SnGeSe2 (P3m1), neutral Ge-on-Sn antisite (site 2 of 3), 36-atom cell by HSE06 -> calculated largest energy gap near the Fermi level 0.490 eV, calculated energy of the lowest unoccupied state relative to the highest occupied state 0.490 eV
Y2V2O7 (C2/m), S substituting for O (site 3 of 3), 1 in 21 by HSE06 (remark: doubtful) -> calculated largest energy gap near the Fermi level 1.244 eV
In6AlP6As (R3m), Zn substituting for In (site 1 of 6), 1 in 18 by HSE06 -> calculated largest energy gap near the Fermi level 1.320 eV, calculated energy of the lowest unoccupied state relative to the highest occupied state 0.000 eV
Cd5ZnS4Te2 (P3m1) by M05 -> calculated largest energy gap near the Fermi level 1.620 eV, calculated energy of the lowest unoccupied state relative to the highest occupied state 1.620 eV
Al1 Ga1 Mg3 N4 (Cc, monoclinic), neutral Ga vacancy, cell size N_atoms = 36 by BEEF-vdW -> calculated largest energy gap near the Fermi level 2.194 eV, calculated energy of the lowest unoccupied state relative to the highest occupied state 0.000 eV
ordered Cd0.25Zn0.75Se (Pmm2, orthorhombic), In-on-Zn substitution (site 2 of 2), 1 in every 12 substituted by PBEsol -> calculated largest energy gap near the Fermi level 0.738 eV, calculated energy of the lowest unoccupied state relative to the highest occupied state 0.000 eV [lab value: Cd0.25Zn0.75Se (alloy, F-43m): band gap 2.46 eV (film, 15 K, photoluminescence)]
Ag1 Cl6 Fr2 Sc1 (I4/mmm, tetragonal) by PBEsol -> calculated largest energy gap near the Fermi level 3.208 eV, calculated energy of the lowest unoccupied state relative to the highest occupied state 3.208 eV
H6 K1 Ru1 Y1 (F-43m, cubic), neutral O interstitial, cell size N_atoms = 36 by BLYP -> calculated largest energy gap near the Fermi level 2.105 eV, calculated energy of the lowest unoccupied state relative to the highest occupied state 2.105 eV